Simulation summary

InCs₄F₅ (space group I4, no. 79) was studied in DFT-HSE06 (remark: doubtful: it includes the strain energy of another functional's geometry), where its ΔH_f equals -2.48 eV per atom. Within DFT-r2SCAN, CuPAsN (space group I212121) (remark: doubtful) is found to have a ΔH_f of 0.05 eV per atom. Within DFT (LDA), AgMgSr₂ (space group R3m, no. 160) is found to have a ΔH_f of -0.11 eV per atom. Sr₂Si₃O₈ (space group C2/m, no. 12) was studied in DFT-HSE06, where its ΔH_f equals -2.89 eV per atom. OsSiTe (space group Pmn21) was studied in r2SCAN+rVV10, where its ΔH_f equals -0.09 eV per atom. MnCuTeO₆ (space group Pc, no. 7) was studied in r2SCAN+U, where its ΔH_f equals -1.28 eV per atom. Within DFT-r2SCAN, a randomly mixed alloy of RuZr₀.₅Si₀.₅ (space group Pm3̄m, no. 221) is found to have a ΔH_f of -0.68 eV per atom. Within DFT-r2SCAN, ordered Sn₀.₁₂₅Ge₀.₈₇₅ (space group P4̄3m, no. 215) is found to have a ΔH_f of 0.04 eV per atom. In₂LiAsO₆ (space group R3, no. 146) was studied in DFT-r2SCAN, where its ΔH_f equals -1.75 eV per atom. ordered Zr₀.₅Hf₀.₅O₂ (space group R3̄m, no. 166) was studied in DFT-PBEsol, where its ΔH_f equals -3.55 eV per atom. Within DFT-r2SCAN, AlGaAu₂Ba (space group P4/nmm, no. 129) is found to have a ΔH_f of -0.63 eV per atom. AlFe₃ (space group Pm3̄n, no. 223) was studied in DFT-PBEsol, where its ΔH_f equals -0.15 eV per atom. Measurements on AlFe3 (Fm-3m) find a formation enthalpy of -78 kJ/mol, or -0.202 eV/atom (assessed experimental data). Tl₆OSe₂ (space group P3̄m1, no. 164) was studied in DFT-HSE06, where its ΔH_f equals -0.40 eV per atom. Ga₃Cr₄Zr₂C₃ (space group C2/c, no. 15) was studied in DFT-r2SCAN, where its ΔH_f equals -0.45 eV per atom. CuFe₃Sc₂ (space group P6₃/mmc, no. 194) was studied in DFT-r2SCAN, where its ΔH_f equals -0.12 eV per atom. Within DFT-r2SCAN, PtRhYSi₂ (space group I4̄m2, no. 119) is found to have a ΔH_f of -1.15 eV per atom.